DFT results

Compound & Symmetry & System & measured & Method & Result \\
\hline
tetragonal ZnPa$_{2}$As$_{4}$ & I$\bar{4}$2d & - & - & HSE06 hybrid DFT & calculated electronic band gap 0.39 eV \\
zinc-blende CdTe & F-43m & at 3 GPa & CdTe (zincblende, F-43m): bulk modulus 42 GPa (powder, high-pressure XRD) & DFT (PBEsol) & incompressibility 55 GPa \\
monoclinic Ga$_{6}$P$_{3}$As$_{2}$Sb & Cm & - & - & MACE-MPA-0+D3(BJ) (machine-learned potential) & Hill shear modulus 36.23 GPa; E$_{VRH}$ 93.38 GPa \\
tetragonal Cu$_{2}$GeSe$_{4}$ & I$\bar{4}$2m & - & - & r2SCAN meta-GGA & magnetization M 0.00 μB per atom \\